{"compound": "A15 trichromium silicide", "measured": "shear modulus = 137 GPa, Young's modulus = 351 GPa, Poisson's ratio = 0.286, C11 = 416 GPa, C12 = 98.7 GPa", "method": "RPBE", "G_iso [GPa]": 149, "effective isotropic Young modulus Y [GPa]": 369, "isotropic Poisson's ratio": 0.237, "elastic tensor component C11 [GPa]": 459, "elastic tensor component C12 [GPa]": 122, "elastic tensor component C13 [GPa]": 122}
{"compound": "beta-silver iodide", "measured": "shear modulus = 4.4 GPa (β), Young's modulus = 12 GPa (β), Poisson's ratio = 0.4 (β), C11 = 29.3 GPa (wurtzite, 298 K), C12 = 21.3 GPa (295 K), C13 = 19.6 GPa (β, single crystal, 298 K, constant electric field)", "method": "rVV10", "G_iso [GPa]": 4.09, "effective isotropic Young modulus Y [GPa]": 11.7, "isotropic Poisson's ratio": 0.434, "elastic tensor component C11 [GPa]": 34.8, "elastic tensor component C12 [GPa]": 27.1, "elastic tensor component C13 [GPa]": 25.5}
{"compound": "CsCl-type LaAg", "space_group": "#221", "measured": "C11 = 60.3 GPa (270 K, elastic constant measurement), C12 = 43.2 GPa (270 K, elastic constant measurement)", "method": "DFT-PBE", "G_iso [GPa]": 14.2, "effective isotropic Young modulus Y [GPa]": 39.1, "isotropic Poisson's ratio": 0.371, "elastic tensor component C11 [GPa]": 60.7, "elastic tensor component C12 [GPa]": 45.6, "elastic tensor component C13 [GPa]": 45.6}
{"compound": "magnesite (magnesium carbonate)", "measured": "shear modulus = 68 GPa (magnesite, single crystal, 298 K, isotropic average), Young's modulus = 169.7 GPa (magnesite), C11 = 259 GPa (ultrasonic), C12 = 75.6 GPa (ultrasonic), C13 = 58.8 GPa (magnesite, 298 K), C33 = 156 GPa (magnesite)", "method": "DFT (r2SCAN)", "G_iso [GPa]": 73.6, "effective isotropic Young modulus Y [GPa]": 183, "elastic tensor component C11 [GPa]": 276, "elastic tensor component C12 [GPa]": 77.6, "elastic tensor component C13 [GPa]": 62.2, "elastic tensor component C33 [GPa]": 164}
{"compound": "monazite-(Nd) (neodymium phosphate)", "measured": "shear modulus = 61 GPa (polycrystal), Young's modulus = 157 GPa (polycrystal)", "method": "DFT (LDA)", "G_iso [GPa]": 66.3, "effective isotropic Young modulus Y [GPa]": 171, "isotropic Poisson's ratio": 0.292, "elastic tensor component C11 [GPa]": 295, "elastic tensor component C12 [GPa]": 76.3, "elastic tensor component C13 [GPa]": 78.7}
{"compound": "alpha-titanium", "measured": "shear modulus = 43.99 GPa (polycrystal, 293 K, resonant ultrasound spectroscopy), Young's modulus = 115.7 GPa (293 K), Poisson's ratio = 0.34 (>99% pure), C11 = 162.4 GPa (single crystal), C12 = 92 GPa (hcp), C13 = 69 GPa (hcp)", "method": "PBE+D3", "G_iso [GPa]": 49.5, "effective isotropic Young modulus Y [GPa]": 131, "isotropic Poisson's ratio": 0.320, "elastic tensor component C11 [GPa]": 190, "elastic tensor component C12 [GPa]": 88.7, "elastic tensor component C13 [GPa]": 82.3}
{"compound": "cubic tantalum", "space_group": "#229", "measured": "shear modulus = 69.2 GPa (bcc, polycrystal, 298 K), Young's modulus = 185 GPa (annealed), Poisson's ratio = 0.342 (bcc), C11 = 267 GPa (bcc), C12 = 158 GPa (bcc, single crystal)", "method": "revPBE+D3", "G_iso [GPa]": 75.3, "effective isotropic Young modulus Y [GPa]": 202, "isotropic Poisson's ratio": 0.340, "elastic tensor component C11 [GPa]": 290, "elastic tensor component C12 [GPa]": 170, "elastic tensor component C13 [GPa]": 170}
{"compound": "cubic Y2O3", "space_group": "Ia-3", "measured": "shear modulus = 65 GPa, Young's modulus = 172 GPa (ceramic, 298 K), Poisson's ratio = 0.299 (polycrystal, 99.7% dense, ultrasonic), C11 = 223.6 GPa (single crystal, 295 K, Brillouin spectroscopy), C12 = 112 GPa (cubic)", "method": "BLYP", "G_iso [GPa]": 62.5, "effective isotropic Young modulus Y [GPa]": 162, "isotropic Poisson's ratio": 0.295, "elastic tensor component C11 [GPa]": 203, "elastic tensor component C12 [GPa]": 95.8, "elastic tensor component C13 [GPa]": 95.8}
{"compound": "Mg2Pb", "space_group": "Fm-3m", "measured": "shear modulus = 28.4 GPa (Voigt average from measured stiffnesses), Young's modulus = 68.2 GPa, Poisson's ratio = 0.21, C11 = 71.7 GPa, C12 = 22.1 GPa", "method": "rev-vdW-DF2", "G_iso [GPa]": 24.1, "effective isotropic Young modulus Y [GPa]": 59.1, "isotropic Poisson's ratio": 0.227, "elastic tensor component C11 [GPa]": 62.3, "elastic tensor component C12 [GPa]": 22.9, "elastic tensor component C13 [GPa]": 22.9}
{"compound": "δ′-LiAl3", "space_group": "#221", "method": "DFT (r2SCAN)", "G_iso [GPa]": 50.5, "effective isotropic Young modulus Y [GPa]": 122, "isotropic Poisson's ratio": 0.213, "elastic tensor component C11 [GPa]": 148, "elastic tensor component C12 [GPa]": 32.5, "elastic tensor component C13 [GPa]": 32.5}
{"compound": "cubic gadolinium gallium garnet", "space_group": "#230", "measured": "shear modulus = 88.25 GPa (garnet, single crystal, 298 K, Hill average of single-crystal constants, adiabatic, ultrasonic pulse), Young's modulus = 225 GPa (garnet, single crystal, average from measured elastic constants, Brillouin scattering), Poisson's ratio = 0.282 (garnet, single crystal, 293 K, Hill average of single-crystal constants, adiabatic, ultrasonic pulse), C11 = 287 GPa (garnet), C12 = 116 GPa (garnet)", "method": "AM05", "G_iso [GPa]": 80.5, "effective isotropic Young modulus Y [GPa]": 207, "isotropic Poisson's ratio": 0.287, "elastic tensor component C11 [GPa]": 263, "elastic tensor component C12 [GPa]": 112, "elastic tensor component C13 [GPa]": 112}
{"compound": "CsCl-type thallium bromide", "measured": "shear modulus = 8.79 GPa (CsCl type, single crystal, 300 K, Hill average of single-crystal constants, ultrasonic pulse), Young's modulus = 24 GPa, Poisson's ratio = 0.32, C11 = 37.8 GPa (cubic, single crystal, 293 K), C12 = 14.8 GPa (single crystal, 293 K, ultrasonic)", "method": "vdW-DF2", "G_iso [GPa]": 7.46, "effective isotropic Young modulus Y [GPa]": 19.9, "isotropic Poisson's ratio": 0.337, "elastic tensor component C11 [GPa]": 36.1, "elastic tensor component C12 [GPa]": 12.6, "elastic tensor component C13 [GPa]": 12.6}
{"compound": "hcp Co", "space_group": "P63/mmc", "measured": "shear modulus = 75 GPa, Young's modulus = 211 GPa (in tension), Poisson's ratio = 0.32 (single crystal, Voigt-Reuss average of measured single-crystal constants), C11 = 307.1 GPa (hcp, single crystal, 298 K, adiabatic), C12 = 165 GPa (hcp, single crystal, 298 K, adiabatic), C13 = 102.7 GPa (hexagonal, single crystal, adiabatic)", "method": "r²SCAN0", "G_iso [GPa]": 88.5, "effective isotropic Young modulus Y [GPa]": 215, "isotropic Poisson's ratio": 0.213, "elastic tensor component C11 [GPa]": 266, "elastic tensor component C12 [GPa]": 75.1, "elastic tensor component C13 [GPa]": 48.9}
{"compound": "Mg3Al2Si3O12", "space_group": "Ia-3d", "measured": "shear modulus = 92 GPa (pyrope garnet), Poisson's ratio = 0.27 (pyrope, 298 K), C11 = 295 GPa (pyrope, garnet, single crystal, 298 K), C12 = 111.1 GPa (single crystal, Brillouin spectroscopy)", "method": "DFT (LDA)", "G_iso [GPa]": 92.5, "effective isotropic Young modulus Y [GPa]": 236, "isotropic Poisson's ratio": 0.279, "elastic tensor component C11 [GPa]": 304, "elastic tensor component C12 [GPa]": 115, "elastic tensor component C13 [GPa]": 115}
{"compound": "aluminate sodalite Ca4Al6WO16", "space_group": "#217", "method": "revPBE+D3", "remark": "D3 may have made this false", "G_iso [GPa]": 33.0, "effective isotropic Young modulus Y [GPa]": 87.0, "isotropic Poisson's ratio": 0.319, "elastic tensor component C11 [GPa]": 104, "elastic tensor component C12 [GPa]": 68.7, "elastic tensor component C13 [GPa]": 68.7}
{"compound": "cubic europium hexaboride", "space_group": "#221", "measured": "C11 = 415 GPa (single crystal, 200 K, ultrasonic), C12 = 42 GPa (single crystal, 200 K, ultrasonic)", "method": "hybrid DFT (HSE06)", "G_iso [GPa]": 116, "effective isotropic Young modulus Y [GPa]": 279, "isotropic Poisson's ratio": 0.199, "elastic tensor component C11 [GPa]": 446, "elastic tensor component C12 [GPa]": 9.0, "elastic tensor component C13 [GPa]": 9.0}
{"compound": "scheelite-type PbWO4", "space_group": "I41/a", "method": "BLYP", "G_iso [GPa]": 21.1, "effective isotropic Young modulus Y [GPa]": 56.8, "isotropic Poisson's ratio": 0.343, "elastic tensor component C11 [GPa]": 91.5, "elastic tensor component C12 [GPa]": 52.4, "elastic tensor component C13 [GPa]": 45.0}
{"compound": "rhombohedral potassium magnesium carbonate", "space_group": "#166", "method": "vdW-DF3-opt2", "G_iso [GPa]": 26.4, "effective isotropic Young modulus Y [GPa]": 69.8, "isotropic Poisson's ratio": 0.320, "elastic tensor component C11 [GPa]": 178, "elastic tensor component C12 [GPa]": 55.7, "elastic tensor component C13 [GPa]": 31.9}
{"compound": "rocksalt magnesium oxide", "measured": "shear modulus = 128 GPa, Young's modulus = 310 GPa (NaCl type, polycrystal), C11 = 296.7 GPa (rocksalt (cubic periclase), single crystal, 300 K, Brillouin light scattering), C12 = 92 GPa (cubic, single crystal, 298 K)", "method": "DFT (r2SCAN)", "G_iso [GPa]": 138, "effective isotropic Young modulus Y [GPa]": 326, "elastic tensor component C11 [GPa]": 319, "elastic tensor component C12 [GPa]": 95.9, "elastic tensor component C13 [GPa]": 95.9, "elastic tensor component C33 [GPa]": 319}
{"compound": "rocksalt calcium oxide", "space_group": "#225", "measured": "shear modulus = 81.2 GPa (lime, 298 K), Young's modulus = 200 GPa (ceramic), Poisson's ratio = 0.21 (isotropic average of measured elastic constants), C11 = 226 GPa, C12 = 60 GPa", "method": "BEEF-vdW", "G_iso [GPa]": 73.2, "effective isotropic Young modulus Y [GPa]": 177, "isotropic Poisson's ratio": 0.207, "elastic tensor component C11 [GPa]": 193, "elastic tensor component C12 [GPa]": 54.6, "elastic tensor component C13 [GPa]": 54.6}
{"compound": "NaClO3", "space_group": "P213", "measured": "shear modulus = 13.8 GPa (cubic, 298 K, Hill average of single-crystal constants, ultrasonic pulse), Poisson's ratio = 0.271 (cubic, 298 K, Hill average of single-crystal constants, ultrasonic pulse), C11 = 49.2 GPa (cubic, single crystal, 298 K), C12 = 14.1 GPa (single crystal, 293 K, ultrasonic)", "method": "r²SCAN+D3", "G_iso [GPa]": 16.6, "effective isotropic Young modulus Y [GPa]": 42.9, "isotropic Poisson's ratio": 0.288, "elastic tensor component C11 [GPa]": 64.4, "elastic tensor component C12 [GPa]": 18.3, "elastic tensor component C13 [GPa]": 18.3}
{"compound": "cubic PrRu4P12", "space_group": "#204", "method": "optB86b-vdW", "G_iso [GPa]": 102, "effective isotropic Young modulus Y [GPa]": 255, "isotropic Poisson's ratio": 0.246, "elastic tensor component C11 [GPa]": 304, "elastic tensor component C12 [GPa]": 99.4, "elastic tensor component C13 [GPa]": 99.4}
{"compound": "B1 rubidium iodide", "measured": "shear modulus = 5 GPa, Young's modulus = 13.04 GPa (NaCl structure, polycrystal, 298 K, Voigt-Reuss-Hill average of single-crystal constants, from single-crystal elastic constants), Poisson's ratio = 0.303 (rock salt, 298 K, Hill average of measured single-crystal constants, ultrasonic pulse), C11 = 25.83 GPa (NaCl structure, single crystal, 298 K, adiabatic, ultrasonic), C12 = 3.75 GPa (rock salt, single crystal)", "method": "revPBE+D3", "G_iso [GPa]": 4.76, "effective isotropic Young modulus Y [GPa]": 12.3, "isotropic Poisson's ratio": 0.294, "elastic tensor component C11 [GPa]": 27.1, "elastic tensor component C12 [GPa]": 1.4, "elastic tensor component C13 [GPa]": 1.4}
{"compound": "cubic gallium antimonide", "measured": "shear modulus = 34.2 GPa (isotropic average of measured elastic constants), Young's modulus = 85 GPa (polycrystal, 298 K), Poisson's ratio = 0.3 (sphalerite), C11 = 89.7 GPa (302 K, ultrasonic pulse-echo), C12 = 40.33 GPa (single crystal, 293 K, ultrasonic)", "method": "B3LYP", "G_iso [GPa]": 33.1, "effective isotropic Young modulus Y [GPa]": 79.6, "isotropic Poisson's ratio": 0.201, "elastic tensor component C11 [GPa]": 76.5, "elastic tensor component C12 [GPa]": 28.3, "elastic tensor component C13 [GPa]": 28.3}